When VRbF4 (#15) is calculated with r2SCAN+U shifted to the HSE06 gap, the refractive index along the b axis at 589 nm is 1.52, the index of refraction for c-polarized light (589 nm) is 1.53 and the n(589 nm) for E ⊥ bc is 1.55.
We ran PET-MAD-S 1.6 (machine-learned potential) on Co3Si (#194) (-1.2% uniaxial deformation along [0001]) and found that its min. optical phonon freq. at Γ (imag. as negative) is 70.35 cm-1.
When SiAsTe3 (R-3) is calculated with r2SCAN+rVV10, the C11 is 82.8 GPa, the C12 is 22.8 GPa, the C13 is 12.3 GPa, the C33 is 28.7 GPa, the C44 is 9.5 GPa and the C14 is 0.0 GPa.
We ran HSE06 hybrid DFT on wurtz-stannite GaCd2AgS4 and found that its cell parameter a is 8.200 Å and its cell parameter along the b axis is 6.954 Å. Experiment gives it a = 8.139, b = 6.939, c = 6.601 Å (293 K, diffraction, on the paper's own axes).
When CaZrO3 (calcium zirconate) (#148) (absolute temperature 600 K) is calculated with r2SCAN meta-GGA, the lattice thermal conductivity κ_L of an individual 100 nm crystallite along the a axis is 4.1 W/m-K, the single-grain lattice thermal conductivity κ_l (b axis, 100 nm grain) is 4.1 W/m-K and the c-axis lattice thermal conductivity of a single 100 nm grain is 3.0 W/m-K.
We ran r2SCAN meta-GGA on HfSc8P6 (#148) (1.5 GPa) and found that its cell parameter a is 6.423 Å, its c-axis lattice parameter is 25.37 Å, its theoretical density is 3.980 g/cc, its mean nearest-neighbour distance is 2.561 Å and its mean distance d_avg of the 6 nearest atoms from the Hf site is 2.617 Å.
When Al2SiSe(110) (#122) is calculated with r2SCAN+rVV10, the E_vac − E_VBM is 5.31 eV.
When GeBr2F10(010) (#14) (outermost layer F, subsurface F and Br, from the bulk band edges) is calculated with r2SCAN+rVV10, the E_vac − E_VBM is 8.51 eV.
We ran r2SCAN with spin–orbit coupling on Sn2K2S5 (#15) and found that its undoped electrical conductivity over relaxation time at 900 K is 8.1e-05 ×10¹⁸ per Ω m s.
When MnNa6Te4 (#186) is calculated with r2SCAN+rVV10, the in-plane (ab) electron effective mass is 0.41 m0 and the electron effective mass along [001] is 0.35 m0.
When Ir2NbMg (#139) is calculated with r2SCAN meta-GGA, the shortest Mg–Ir bond length is 2.73 Å and the shortest Nb–Ir bond length is 2.73 Å.
We ran r2SCAN meta-GGA on LuZrCdTl5 (Pmmm) and found that its volume per atom is 24.3 Å³ per atom.